CrMnB4 in Immm, no. 71
functional: r2SCAN
V/N: 7.9 Å^3/atom

CaIrBr6 in C2/m
functional: r2SCAN+rVV10
V/N: 33.2 Å^3/atom

Tl2Cd2TeO6 in C2/m, no. 12
functional: r2SCAN
V/N: 16.6 Å^3/atom

Mn3Ge in Pm-3m, no. 221
functional: PBEsol
V/N: 11.6 Å^3/atom

YRh4Al8 in I4/mmm, no. 139
functional: r2SCAN
V/N: 15.5 Å^3/atom

Ag3ScAl2O6 in C2/m, no. 12
functional: LDA
V/N: 11.4 Å^3/atom

fluorite-type YH2
functional: r2SCAN+rVV10
V/N: 11.6 Å^3/atom
experiment: volume = 11.71 Å³/atom (diffraction)

Sr2Ir2Al7Cd in P2/m
functional: r2SCAN
V/N: 20.6 Å^3/atom

Lu4AsS3 in I4/mmm, no. 139
functional: r2SCAN
V/N: 20.2 Å^3/atom

Hg-1212 (Ba2CaCu2HgO6)
functional: r2SCAN
V/N: 15.9 Å^3/atom

Ba2NpMoO6 in C2/m, no. 12
functional: r2SCAN+U
V/N: 15.2 Å^3/atom

HfZr2S5Te in P1, P1 order with 44% unlike pairs
functional: r2SCAN+D3(BJ)
V/N: 24.5 Å^3/atom

Mg4PdAg in P4/mmm, no. 123
functional: r2SCAN
V/N: 18.4 Å^3/atom

CdGa4Sb4Te in R3m, no. 160
functional: optB88-vdW
V/N: 31.7 Å^3/atom

KCdP in P6_3/mmc, no. 194
functional: PET-OMAD-S (machine-learned potential)
V/N: 27.3 Å^3/atom

ScFeZn11 in C2/m, no. 12
functional: r2SCAN
V/N: 14.6 Å^3/atom